crystal; space group; case; measured; theory; remark; result
La1 Rh6 Sb3 Si1; P-6m2, hexagonal; -; -; r2SCAN meta-GGA; -; "states at the Fermi level per eV per atom of its element (La 5d) 0.40; states at the Fermi level per eV per atom of its element (La 4f) 0.073; states at the Fermi level per eV per atom of its element (Rh 4d) 0.70; states at the Fermi level per eV per atom of its element (Si 3p) 0.23; states at the Fermi level per eV per atom of its element (Sb 5s) 0.040; states at the Fermi level per eV per atom of its element (Sb 5p) 0.32"
Ba1 Ge2 Ni2; Cmcm, orthorhombic; -; -; r2SCAN meta-GGA; -; "reflectance (450 nm) 42 %; reflectance (550 nm) 44 %; reflectance (633 nm) 48 %; reflectance (650 nm) 50 %"
Ge5 La1 (011) surface; Immm, orthorhombic; Ge termination above Ge and Ge and, on the other side, Ge termination above La; -; r2SCAN meta-GGA; -; "mean surface energy 0.85 J/m²; mean tensile surface stress averaged over directions 1.3 N/m"
MoPd3; R-3m; -; -; r2SCAN meta-GGA; metallic, and in good metals electrons carry most of the heat; "bulk over shear modulus 3.81; longitudinal sound speed 4.93 km/s; transverse sound speed 2.17 km/s; mean sound speed 2.45 km/s; Debye temperature 296 K; minimum lattice thermal conductivity 0.85 W/(m K)"
C6H8Cl2O4Pb2; P2_1/c, monoclinic; -; volume 11.44 Å³/atom (296 K, diffraction); r2SCAN+rVV10; -; volume 11.2 Å³/atom
B2 Ba1 O6 Ru1; R-3c, rhombohedral; -; -; r2SCAN meta-GGA; -; "Neel temperature 44 K; mean field temperature 67 K; Curie Weiss temperature 59 K; magnon bandwidth 25 meV; fastest magnon speed 2.3 km/s; slowest magnon speed 0.88 km/s"
Ba3 Cu2 Ga1; C2/m, monoclinic; -; -; r2SCAN meta-GGA; -; energy of formation -0.17 eV/atom
Fe2P-type Pt2Ge; P-62m; Pt 4f core level, reference: platinum, in space group 225; -; r2SCAN meta-GGA; -; "binding energy from the Fermi level 71.66 eV; binding energy shift 0.59 eV; initial state part of the shift -0.10 eV; screening part of the shift 0.69 eV"
Br1 In1 Pb1 Se2; P2_1/m, monoclinic; -; -; r2SCAN+rVV10 shifted to the HSE06 gap; -; "refractive index at long wavelengths 2.71; electronic permittivity 7.34; refractive index at 589 nm 3.05; birefringence at long wavelengths 0.334; birefringence at 589 nm 0.542; onset of direct absorption at 1 per μm 2.50 eV"
MnGaAlO4; Cmcm; at 600 K; -; r2SCAN+U; -; "lattice thermal conductivity within one 100 nm grain (a) 4.2 W/(m K); lattice thermal conductivity within one 100 nm grain (b) 3.6 W/(m K); lattice thermal conductivity within one 100 nm grain (c) 8.0 W/(m K)"
film of BP (110) (F-43m) on AgInO2 (01-12) (R-3m); -; -; -; r2SCAN+rVV10; -; "work of separation 2.09 J/m²; shortest distance across 1.41 Å; interface dipole 0.870 eV"
Ba3 F3 N1; P2_1/m, monoclinic; F-site vacancy, Wyckoff position 2e at (0.65, 0.25, 0.61); -; r2SCAN with HSE06 band edges; further charges may be stable; emission width at 300 K (hole capture at charge 0) 0.43 eV
O4 Sb1 V1; I4_1/a, tetragonal; -; -; r2SCAN+rVV10; -; hole mass (harmonic mean over directions) 0.837 m_e
CeIn3; Pm-3m; -; -; r2SCAN meta-GGA; -; "density 7.77 g/cm³; energy above competing phases -48 meV/atom; cohesive energy 3.33 eV/atom"
Au1 In1 Sn1; P-1, triclinic; -; -; r2SCAN meta-GGA; -; "permittivity at 633 nm (ε1) -18; permittivity at 633 nm (ε2) 31"
Mo1 Se2 Te6 W3; P3m1, trigonal; -; -; r2SCAN+rVV10; -; "nearest neighbours (W–Se) 2.57 Å; nearest neighbours (Mo–Te) 2.71 Å; nearest neighbours (W–Te) 2.71 Å"